Simulation summary

| Formula | Space group | Case | expt. | Theory | Remark | Result |
|---|---|---|---|---|---|---|
| tetragonal ScGa2AlN4 | I-4 | - | - | HSE06 | - | calculated band gap 4.3 eV |
| GaAlS3 | Cc | at 600 K | - | r²SCAN | - | cubic forces at classical thermal displacements percent of harmonic 24; four phonon percent of heat carrying phonons scattering 18; tunnelling percent of conductivity 5 |
| Co2FeAl | Fm-3m | - | Co2FeAl (alloy, Pm-3m): formation enthalpy -90 kJ/mol (298 K, high-temperature direct synthesis calorimetry) | r²SCAN | - | formation energy -0.4 eV per atom |
| Ca5MgNi4 | C2/m | - | - | r²SCAN | - | states at the Fermi level 0.68 per eV per atom |
| tetragonal Ag2InGaS4 | I-4 | Vac_S defect | - | HSE06 | - | transition level above valence band (+2/0) 0.75 eV; transition level below conduction band (+2/0) 1.08 eV; transition level above valence band (0/-1) 1.82 eV; transition level below conduction band (0/-1) 0.01 eV |
| triclinic CaMg3Ta2N6 | P1 | - | - | HLE17 | - | calculated band gap 3.2 eV |
| L12 trititanium aluminide | Pm-3m | - | Ti3Al (DO_19, P63/mmc): Young's modulus 140 GPa (298 K); Ti3Al (P63/mmc): shear modulus 59 GPa | r²SCAN | - | shear modulus 68 GPa; Young's modulus 169 GPa |
| tetragonal Zr4CuGe | P4/mcc | - | - | r²SCAN | the crystal is unstable | energy given off on taking up H2 2.03 eV per molecule |
| hexagonal Cr3N | P6322 | - | - | r²SCAN | - | volume 10 Å³ per atom |
| cubic Y12Co6Pb | Im-3 | - | - | r²SCAN | - | electrons outside the atoms per formula unit 1.44 |
| La3AuSiS7 | P63 | (11-20) surface, ending in half a plane of Au2Si2S2 over S | - | r²SCAN | - | calculated gap at face 1.88 eV |
| hexagonal KInO2 | P63/mmc | - | - | SevenNet-0 (machine-learned potential) | - | bulk modulus 84 GPa |
| tetragonal titanium diantimonide | I4/mcm | - | - | r²SCAN | - | mean Bader charge (Ti) 1.13 e; mean Bader charge (Sb) -0.56 e |
| orthorhombic Cs3H2F | Cmmm | - | - | HSE06 | - | density 3.793 g/cm³; mean distance to the nearest neighbour 3.089 Å; lattice constant a 6.259 Å; lattice constant b 18.77 Å; lattice constant c 6.256 Å |
| Cs3P2 | C2/c | - | - | r²SCAN+rVV10 | - | field gradient Vzz (P) 4.56 ×10²¹ V/m²; field gradient's asymmetry (P) 0.40 |
| Zr5SnP2 | I4/mcm | - | - | r²SCAN | - | field gradient Vzz (Sn) 2.92 ×10²¹ V/m²; field gradient's asymmetry (Sn) 0.00; field gradient Vzz (P) 2.29 ×10²¹ V/m²; field gradient's asymmetry (P) 0.10 |